Calculated properties

crystal	symmetry	functional	estimated photon energy of 5d → 4f emission from trivalent cerium [eV]
trigonal Ba₂LuScH₂O₄	P3₁21, #152	an estimate of Ce³⁺'s light (PBEsol ΔSCF and a learned potential's force constants, scaled to measurement)	1.76
orthorhombic CaAlO(BO₃)	Ccc2, #37	an estimate of Ce³⁺'s light (r²SCAN+U ΔSCF and a learned potential's force constants, scaled to measurement)	3.53
tetragonal Cs₂NaGdH₄F₂	I4/mmm, #139	an estimate of Ce³⁺'s light (PBEsol ΔSCF and a learned potential's force constants, scaled to measurement)	2.09
hexagonal Cs₃Y₂I₉	P6₃/mmc, #194	an estimate of Ce³⁺'s light (PBEsol ΔSCF and a learned potential's force constants, scaled to measurement)	2.83